[DFT-r2SCAN] B₈LuTa₂V in P6/mmm: ΔH_f = -0.79 eV/atom
[DFT-r2SCAN] GdC2 in I4/mmm: density = 6.93 g/cm3, cohesion energy = 6.73 eV/atom, N(E_F) = 0.26 per eV per atom [observed: density = 6.9 g/cm³]
[DFT-r2SCAN] LaB6 in Pm-3m: cell volume per atom = 10.2 Å³/atom [observed: volume = 10.26 Å³/atom (diffraction)]
[DFT-r2SCAN] AlRbSn in P4/nmm: cell volume per atom = 32.3 Å³/atom
[DFT-PBEsol] Nb₈Ti₅ in I4/m: net magnetization = 0.00 Bohr magnetons per atom
[DFT-r2SCAN] AlPSi in P3m1: G = 56 GPa, E = 139 GPa
[DFT-HSE06] F₈MnSb in C2: largest site-resolved magnetic moment = 3.12 μ_B, magnetisation μ_0M = 0.00 T
[rigid-ion Morse (force field)] argutite (GeO₂), +1.5% equibiaxial strain in (001): cell volume per atom = 9.6 Å³/atom [observed: unstrained GeO2 (P42/mnm): volume = 9.26 Å³/atom (diffraction)]